Simulation summary

We ran DFT-r2SCAN on LaMgPd in Pnma and found that its average volume per atom is 23.9 Å³/atom. We ran DFT-HSE06 on thortveitite-type scandium pyrogermanate in C2/m and found that its average volume per atom is 12.4 Å³/atom. We ran r2SCAN0 on Cr2SiO4 in Fddd and found that its average volume per atom is 10.9 Å³/atom. In the lab, Cr2SiO4 (Fddd) shows a volume of 10.89 Å³/atom (diffraction). We ran DFT-r2SCAN on ZrZnAl in P-6m2 and found that its average volume per atom is 17.4 Å³/atom. We ran DFT-HSE06 on Al2S3 in Cm and found that its average volume per atom is 24.2 Å³/atom. We ran r2SCANh on O₁₁SrTi₅ in P2₁/c and found that its average volume per atom is 11.6 Å³/atom. When Ba2SrH3O3Br3 in R3 (-1% uniaxial strain along [11-20]) is calculated with DFT-PBEsol, the average volume per atom is 20.4 Å³/atom. We ran DFT-r2SCAN on LaSi₄Sr in I4̄m2 and found that its average volume per atom is 22.4 Å³/atom. We ran r2SCAN+D3(BJ) on Br₅C₂Cl₆SeTa in Cmc2₁ and found that its average volume per atom is 29.8 Å³/atom. We ran DFT-r2SCAN on Ce₆CoPuSn₂ in Fm3̄m and found that its average volume per atom is 26.2 Å³/atom. We ran DFT-r2SCAN on AuHfMgPd in F4̄3m and found that its average volume per atom is 17.7 Å³/atom. When MgPdZnZr in F4̄3m is calculated with DFT-PBEsol, the average volume per atom is 16.9 Å³/atom. We ran DFT-r2SCAN on La₂O₅Sn in Pnma and found that its average volume per atom is 16.4 Å³/atom. We ran PET-OMat-S (machine-learned potential) on Au₈Sn in I4/mmm and found that its average volume per atom is 18.6 Å³/atom. When CdHg3S4 in P-43m is calculated with TM, the average volume per atom is 25.8 Å³/atom. We ran DFT-r2SCAN on Al₇Cu₂La₃ in R3̄m and found that its average volume per atom is 20.0 Å³/atom. When C₃GeSi₃Sn in R3m is calculated with PET-OMAD-S (machine-learned potential), the average volume per atom is 13.9 Å³/atom. We ran DFT-HSE06 on ordered InGaSn₀.₅Ge₀.₅Te₃ in Amm2 and found that its average volume per atom is 28.7 Å³/atom. We ran DFT-r2SCAN on Ti6InSn in Pm-3 and found that its average volume per atom is 18.4 Å³/atom. We ran r2SCAN+U+rVV10 on Cs₆FeO₅Zn in Cm and found that its average volume per atom is 25.1 Å³/atom. We ran DFT-r2SCAN on Ba3NiRuIrO9 in P-3m1 and found that its average volume per atom is 13.5 Å³/atom. When Pt3Sn2Ge2 in C2/m is calculated with DFT-r2SCAN, the average volume per atom is 20.0 Å³/atom. When Ag4Zn7Al in Cm is calculated with DFT-r2SCAN, the average volume per atom is 15.6 Å³/atom. When C₁₃H₆F₄O₄Te in P2₁2₁2₁ is calculated with rVV10, the average volume per atom is 11.3 Å³/atom.